Simulation summary

Formula	Space group	System	Method	Isochoric heat capacity at T = 298 K from harmonic lattice dynamics (DFT-PBEsol) [J/(mol K)]	experiment
Li2CuSi2	I41/amd	-	PBEsol, harmonic, at constant volume	104.5	-
cubic H<sub>3</sub>RhYb	Pm-3m	element: Rh	PBEsol, harmonic, at constant volume	73.0	-
KTaO3	Pm-3m	-	PBEsol, harmonic, at constant volume	101.0	heat capacity = 100 J/(mol K) (powder, 303.15 K, differential scanning calorimetry)
Rb2LiYP2	P-4m2	-	PBEsol, harmonic, at constant volume	139.2	-
tetragonal B<sub>2</sub>Be<sub>2</sub>Ta	I4/mmm	-	PBEsol, harmonic, at constant volume	80.0	-
tetragonal Mg<sub>5</sub>Sn<sub>3</sub>Sr	P4/mmm	element: Sr	PBEsol, harmonic, at constant volume	214.2	-
half-Heusler GeIrNb	-	element: Ge	PBEsol, harmonic, at constant volume	69.6	-
tetragonal Au<sub>2</sub>Si<sub>2</sub>Sr	I4/mmm	element: Au	PBEsol, harmonic, at constant volume	117.5	-
rhombohedral lutetium oxyfluoride (LuOF)	R-3m	-	PBEsol, harmonic, at constant volume	62.1	-
PmTeCl	P4/nmm	-	PBEsol, harmonic, at constant volume	72.0	-
orthorhombic AlGeY	Cmcm	element: Ge	PBEsol, harmonic, at constant volume	69.9	-
Na2S	P-62m	-	PBEsol, harmonic, at constant volume	70.8	Na2S (Fm-3m): heat capacity = 79.45 J/(mol K) (298 K)
tetragonal BiClO<sub>2</sub>Zn	P4mm	-	PBEsol, harmonic, at constant volume	108.5	-
trigonal HInPbSr	P3m1	element: Sr	PBEsol, harmonic, at constant volume	85.2	-
CoPtO2	R-3m	element: Pt	PBEsol, harmonic, at constant volume	70.0	-
LuIr2BeB	I4mm	element: Ir	PBEsol, harmonic, at constant volume	104.0	-
orthorhombic PtRhSn	Pnma	element: Sn	PBEsol, harmonic, at constant volume	72.0	-
tetragonal Au<sub>2</sub>LaSi<sub>2</sub>	I4/mmm	element: Au	PBEsol, harmonic, at constant volume	117.0	-
ErIr2In	Fm-3m	-	PBEsol, harmonic, at constant volume	96.4	-
CaAl2ThO6	Pmn21	-	PBEsol, harmonic, at constant volume	185	-
ZrZnInAl	Pmmm	element: Zr	PBEsol, harmonic, at constant volume	94.0	-
tetragonal CaLaSi<sub>4</sub>Tc<sub>4</sub>	P4/mmm	-	PBEsol, harmonic, at constant volume	222	-
tetragonal zirconium diarsenide (ZrAs<sub>2</sub>)	P4/nmm	-	PBEsol, harmonic, at constant volume	70.8	-
Pb2Th5O12	C2/m	-	PBEsol, harmonic, at constant volume	397	-
orthorhombic B<sub>2</sub>OsRu	Imm2	element: Ru	PBEsol, harmonic, at constant volume	72.8	-
tetragonal Ag<sub>2</sub>La<sub>2</sub>Lu<sub>3</sub>Pd<sub>2</sub>	I4/mmm	element: La	PBEsol, harmonic, at constant volume	221.4	-
Li3DySb2	P-3m1	-	PBEsol, harmonic, at constant volume	135.0	-
kyawthuite (BiSbO4)	C2/c	-	PBEsol, harmonic, at constant volume	117.0	-
cubic GaMg	Pm-3m	-	PBEsol, harmonic, at constant volume	47.6	-
tetragonal As<sub>6</sub>Co<sub>4</sub>K<sub>3</sub>W<sub>2</sub>	I4/mmm	-	PBEsol, harmonic, at constant volume	348	-
β-lead fluoride (PbF2)	-	-	PBEsol, harmonic, at constant volume	70.8	heat capacity = 73.8 J/(mol K) (cubic, 282 K)
hexagonal PdSbZr	P6<sub>3</sub>mc	element: Sb	PBEsol, harmonic, at constant volume	72.3	-